Calculated properties

When khatyrkite (Al2Cu) is calculated with PET-OMAD-S (machine-learned potential), the min. optical phonon freq. at Γ (imag. as negative) is 133.2 cm-1, the coefficient of linear expansion at 300 K averaged over the three principal axes is 18.21 ppm/K, the linear thermal expansion coefficient perpendicular to the c axis at 300 K is 17.31 ppm/K, the linear thermal expansivity along c at 300 K is 20.01 ppm/K, the Grüneisen parameter at 300 K is 2.093 and the Cp at 300 K is 71.43 J/(mol K). Measurements on Al2Cu (I4/mcm) find a linear thermal expansion coefficient of 16.1 10⁻⁶/K and a heat capacity of 73.56 J/(mol K) (290 to 373 K, mean over 17-100 C).

We ran PBEsol, quasi-harmonic to first order, at constant pressure, with the electrons' part, if any on Er2CBi (space group P63/mmc) and found that its isobaric heat capacity Cp at 300 K (PBEsol) is 93.6 J/(mol K).

When MgCaO2 (space group R-3m, rhombohedral) is calculated with PET-OMAD-S (machine-learned potential), the min. optical phonon freq. at Γ (imag. as negative) is 208.1 cm-1, the coefficient of linear expansion at 300 K averaged over the three principal axes is 11.95 ppm/K, the linear thermal expansion coefficient perpendicular to the c axis at 300 K is 13.71 ppm/K, the linear thermal expansivity along c at 300 K is 8.404 ppm/K, the Grüneisen parameter at 300 K is 1.572 and the Cp at 300 K is 82.12 J/(mol K).

We ran PET-OMAD-S (machine-learned potential) on cubic Laves phase SrPd2 (space group Fd-3m, cubic) and found that its min. optical phonon freq. at Γ (imag. as negative) is 81.59 cm-1, its coefficient of linear expansion at 300 K averaged over the three principal axes is 12.01 ppm/K, its Grüneisen parameter at 300 K is 1.585, its Cp at 300 K is 73.92 J/(mol K) and its S(298.15 K) is 123.18 J/(mol K).

We ran DFT (PBEsol) on 2H-silver gallium oxide (AgGaO2) and found that its min. optical phonon freq. at Γ (imag. as negative) is 39.61 cm-1, its coefficient of linear expansion at 300 K averaged over the three principal axes is 8.022 ppm/K, its linear thermal expansion coefficient perpendicular to the c axis at 300 K is 10.22 ppm/K, its linear thermal expansivity along c at 300 K is 3.629 ppm/K, its Grüneisen parameter at 300 K is 1.310 and its Cp at 300 K is 80.64 J/(mol K).

We ran PBEsol, harmonic, at constant volume on RbAgSe (space group P4/nmm, tetragonal) (element: Ag) and found that its constant-volume heat capacity at 298 K (PBEsol, harmonic approximation) is 73.5 J/(mol K).

When LaNi2H5 (space group Cmm2) (element: H) is calculated with PBEsol, harmonic, the ω_upper/ω_lower for the first phonon band gap (PBEsol, 1 if none) is 1.08, the E_ZPE from PBEsol phonons is 141.1 meV atom⁻¹, the vibrational entropy at 298 K (PBEsol) is 123.2 J/(mol K), the mean vibration frequency ⟨ω⟩ of hydrogen atoms with the PBEsol functional is 1125 cm-1, the average force constant of the H atoms from DFT-PBEsol is 80 N/m and the PBEsol rms displacement of H along one axis at 0 K is 0.1305 Å.

When LiErS2 (space group P63mc) is calculated with PBEsol, harmonic, at constant volume, the constant-volume heat capacity at 298 K (PBEsol, harmonic approximation) is 91.6 J/(mol K).

When alpha-Sn (space group Fd-3m) is calculated with PET-OMAD-S (machine-learned potential), the coefficient of linear expansion at 300 K averaged over the three principal axes is 4.914 ppm/K, the Grüneisen parameter at 300 K is 0.534, the Cp at 300 K is 24.22 J/(mol K) and the S(298.15 K) is 45.04 J/(mol K). Measurements on it find a linear thermal expansion coefficient of 5.5 10⁻⁶/K (gray tin, 300 K, approximate value), a heat capacity of 6.16 cal/(mol K) (α (grey tin)) and a standard entropy of 44.1 J/(mol K) (298.15 K, evaluated compilation). Measurements on Sn (I41/amd) find a Grüneisen parameter of 2.14 (298 K, from measured expansion, compressibility, heat capacity).

We ran DFT (PBEsol) on Na2Te (sodium telluride) (space group Fm-3m, cubic) and found that its coefficient of linear expansion at 300 K averaged over the three principal axes is 27.20 ppm/K, its Grüneisen parameter at 300 K is 1.306, its Cp at 300 K is 74.91 J/(mol K) and its S(298.15 K) is 124.86 J/(mol K). Experiment gives it a heat capacity of 77.3 J/(mol K) (C1 type, 298.15 K).

We ran a learned potential, quasi-harmonic to first order, at constant pressure, on a structure that the potential relaxed and DFT didn't on CaCo2B2 (space group I4/mmm, tetragonal) and found that its MLIP-predicted specific heat at constant pressure at 300 K is 97.0 J/(mol K).

We ran DFT (PBEsol) on SnCdSe2 (space group R-3m) and found that its min. optical phonon freq. at Γ (imag. as negative) is 69.63 cm-1, its coefficient of linear expansion at 300 K averaged over the three principal axes is 19.87 ppm/K, its Grüneisen parameter at 300 K is 2.277, its Cp at 300 K is 101.88 J/(mol K) and its S(298.15 K) is 185.92 J/(mol K).

We ran r²SCAN, harmonic on BaAcGaO4 (space group I4mm) and found that its first phonon band gap edge ratio from r2SCAN (upper/lower, 1 when there is no gap) is 1, its vibrational zero-point energy at the r²SCAN level is 49.4 meV atom⁻¹ and its vibrational entropy S_vib at 298 K (r2SCAN) is 178.5 J/(mol K).

When BC2P (space group I-42d, tetragonal) is calculated with r²SCAN, harmonic, at constant volume, the harmonic heat capacity CV at 298 K (r2SCAN) is 42.8 J/(mol K).

We ran DFT (PBEsol) on alpha-scandium (Sc) (at 6 GPa) and found that its min. optical phonon freq. at Γ (imag. as negative) is 143.9 cm-1, its coefficient of linear expansion at 300 K averaged over the three principal axes is 5.426 ppm/K, its Grüneisen parameter at 300 K is 0.658, its Cp at 300 K is 24.68 J/(mol K) and its S(298.15 K) is 32.30 J/(mol K). Experiment gives Sc (P63/mmc) at ambient pressure a standard entropy of 34.78 J/(mol K) (298 K). Experiment gives Sc (hcp (α), P63/mmc) at ambient pressure a Grüneisen parameter of 1.16 (298 K). Experiment gives Sc (hexagonal, P63/mmc) at ambient pressure a heat capacity of 25.52 J/(mol K). Experiment gives Sc (α, close-packed hexagonal, P63/mmc) at ambient pressure a linear thermal expansion coefficient of 10.2 10⁻⁶/K (polycrystal, 297 K).

When Au (space group Im-3m) is calculated with DFT (PBEsol), the coefficient of linear expansion at 300 K averaged over the three principal axes is 14.39 ppm/K, the Grüneisen parameter at 300 K is 3.142, the Cp at 300 K is 25.65 J/(mol K) and the S(298.15 K) is 47.71 J/(mol K). As measured, Au (Fm-3m) has a heat capacity of 25.4 J/(mol K) (298.15 K, evaluated compilation) and a standard entropy of 47.4 J/(mol K) (298.15 K, evaluated compilation). As measured, Au (fcc, Fm-3m) has a Grüneisen parameter of 3.17. As measured, Au (phase not stated) has a linear thermal expansion coefficient of 14.2 10⁻⁶/K (273.15 to 373.15 K, mean from 0 °C).

When delafossite copper aluminum oxide (CuAlO2) (space group R-3m, rhombohedral) (at 2 GPa) is calculated with DFT (PBEsol), the min. optical phonon freq. at Γ (imag. as negative) is 153.6 cm-1, the coefficient of linear expansion at 300 K averaged over the three principal axes is 6.231 ppm/K, the linear thermal expansion coefficient perpendicular to the c axis at 300 K is 8.705 ppm/K, the linear thermal expansivity along c at 300 K is 1.283 ppm/K, the Grüneisen parameter at 300 K is 1.144 and the Cp at 300 K is 70.72 J/(mol K). Experimentally, CuAlO2 (delafossite, R-3m) at ambient pressure has a linear thermal expansion coefficient of 4.1 10⁻⁶/K (along c) and a linear thermal expansion coefficient of 4.1 10⁻⁶/K (along c, 298 to 1273 K).

We ran DFT (PBEsol) on TaAl3 (tantalum trialuminide) (space group P4/mmm, tetragonal) and found that its min. optical phonon freq. at Γ (imag. as negative) is 78.35 cm-1, its coefficient of linear expansion at 300 K averaged over the three principal axes is 12.09 ppm/K, its linear thermal expansion coefficient perpendicular to the c axis at 300 K is 11.82 ppm/K, its linear thermal expansivity along c at 300 K is 12.63 ppm/K, its Grüneisen parameter at 300 K is 1.754 and its Cp at 300 K is 93.92 J/(mol K). In the lab, TaAl3 (I4/mmm) shows a linear thermal expansion coefficient of 11.7 10⁻⁶/K.

We ran a learned potential, harmonic, at constant volume, on a structure that the potential relaxed and DFT didn't on CuZn2InO4 (space group P-3m1) and found that its MLIP harmonic CV(298 K) is 157.6 J/(mol K).

We ran PBEsol, harmonic on Ba4BiAsO (space group I4mm, tetragonal) and found that its ω_max (PBEsol phonons) is 349 cm-1, its largest imaginary phonon frequency from PBEsol (shown as negative, 0 if none) is 0 cm-1, its wavenumber of the softest Γ-point optical mode from DFT-PBEsol (negative when imaginary) is 38 cm-1, its constant-volume heat capacity at 298 K (PBEsol, harmonic approximation) is 169.4 J/(mol K), its mean vibration frequency ⟨ω⟩ of barium atoms with the PBEsol functional is 75 cm-1 and its PBEsol rms displacement of Ba along one axis at 298 K is 0.146 Å.

When GaF3 (gallium fluoride) (space group R-3c, rhombohedral) is calculated with DFT (PBEsol), the ε∞ (isotropic average) is 2.343, the coefficient of linear expansion at 300 K averaged over the three principal axes is 19.59 ppm/K, the linear thermal expansion coefficient perpendicular to the c axis at 300 K is 28.37 ppm/K, the linear thermal expansivity along c at 300 K is 2.021 ppm/K, the Grüneisen parameter at 300 K is 0.684 and the Cp at 300 K is 83.08 J/(mol K). Experimentally, it has a heat capacity of 89 J/(mol K) (298.15 K).

We ran a learned potential, harmonic, on a structure that the potential relaxed and DFT didn't on TlCuS (space group P4/nmm) (element: Cu) and found that its upper edge divided by lower edge of the lowest-frequency gap in the phonon spectrum computed with a machine-learning force field (1 without a gap) is 1.19, its EZP (ML potential) is 21.5 meV atom⁻¹, its S_vib (298 K, MLIP) is 138.9 J/(mol K), its copper phonon band centre from a machine-learned interatomic potential is 95 cm-1 and its one-dimensional root-mean-square displacement of copper at 298 K (MLIP) is 0.157 Å. In experiments on it, the standard entropy is 132.4 J/(mol K) (298 K, EMF of cells with a Cu+ solid electrolyte).

When ordered NaInSe0.5S1.5 (space group Cm, monoclinic) is calculated with DFT (PBEsol), the ε∞ (isotropic average) is 6.397, the coefficient of linear expansion at 300 K averaged over the three principal axes is 19.15 ppm/K, the Grüneisen parameter at 300 K is 1.494, the Cp at 300 K is 96.80 J/(mol K), the S(298.15 K) is 138.28 J/(mol K) and the directionally averaged long-wavelength refractive index is 2.529.

When Al4P3N (space group P-43m, cubic) is calculated with PET-OMAD-S (machine-learned potential), the coefficient of linear expansion at 300 K averaged over the three principal axes is 2.817 ppm/K, the Grüneisen parameter at 300 K is 0.454, the Cp at 300 K is 158.88 J/(mol K) and the S(298.15 K) is 152.00 J/(mol K).

When pentlandite-type Co8PdS8 is calculated with PBEsol+DMFT at 600 K with a fixed double counting, the smaller of the magnetic-ion shares of the valence and conduction band edge states in DMFT, taken as 0 when no gap exists or a wide band sets it is 0.0 % and the electronic heat capacity coefficient by DMFT is 19 mJ/(mol K²).

We ran r²SCAN, harmonic, at constant volume on Ir2ZnAl (space group Fm-3m, cubic) (element: Zn) and found that its harmonic heat capacity CV at 298 K (r2SCAN) is 91.6 J/(mol K).

We ran r²SCAN+rVV10, quasi-harmonic to first order, at constant pressure on sphalerite-type cadmium selenide (CdSe) and found that its r2SCAN isobaric heat capacity at 300 K is 48.2 J/(mol K). Experiment gives CdSe (P63mc) a heat capacity of 49.8 J/(mol K) (300 K).

When A15 V3Sb is calculated with DFT (PBEsol), the min. optical phonon freq. at Γ (imag. as negative) is 110.5 cm-1, the coefficient of linear expansion at 300 K averaged over the three principal axes is 8.050 ppm/K, the Grüneisen parameter at 300 K is 1.737, the Cp at 300 K is 93.76 J/(mol K) and the S(298.15 K) is 106.88 J/(mol K).

When HfNiH3 (space group Cmcm, orthorhombic) is calculated with r²SCAN, harmonic, at constant volume, the harmonic heat capacity CV at 298 K (r2SCAN) is 59.0 J/(mol K).

We ran DFT (PBE) on rock-salt HfC (space group Fm-3m) and found that its coefficient of linear expansion at 300 K averaged over the three principal axes is 5.699 ppm/K, its Grüneisen parameter at 300 K is 1.624, its Cp at 300 K is 38.52 J/(mol K) and its S(298.15 K) is 40.52 J/(mol K). When HfC (Fm-3m) is measured, the linear thermal expansion coefficient is 6.6 10⁻⁶/K (B1 (NaCl), MC_x), the heat capacity is 34.43 J/(mol K) (298 K) and the standard entropy is 39.5 J/(mol K) (cubic, 298 K).

When TiMoSn (space group Pnma, orthorhombic) (element: Sn) is calculated with a learned potential, harmonic, at constant volume, on a structure that the potential relaxed and DFT didn't, the MLIP harmonic CV(298 K) is 69.9 J/(mol K).

When NaMo3Te3 (space group P6_3/m, hexagonal) is calculated with a learned potential, quasi-harmonic to first order, at constant pressure, on a structure that the potential relaxed and DFT didn't, the MLIP-predicted specific heat at constant pressure at 300 K is 168.7 J/(mol K).